First-principles data

Compound	Symmetry	expt.	Functional	K [GPa]	Modulus of rigidity (G) [GPa]	Young's modulus [GPa]
CsCuMoS4	I-4, no. 82	-	r2SCAN+rVV10	23	14	36
NaZnAs	P63/mmc	-	r2SCAN meta-GGA	40	27	66
Al2VO4(PO4)	P1, no. 1	-	r2SCAN meta-GGA	24	22	50
Ba5Te4Se	I4/m, no. 87	-	r2SCAN+rVV10	34	19	49
CsWO2(AsO4)	Fddd, no. 70	-	r2SCAN meta-GGA	48	26	66
InPb	R-3m, no. 166	-	r2SCAN meta-GGA	42	7	19
L12 ScAl3	Pm-3m, no. 221	bulk modulus = 99 GPa (L1_2, 298 K), shear modulus = 68 GPa, Young's modulus = 166 GPa (L1_2, 298 K)	r2SCAN meta-GGA	94	80	186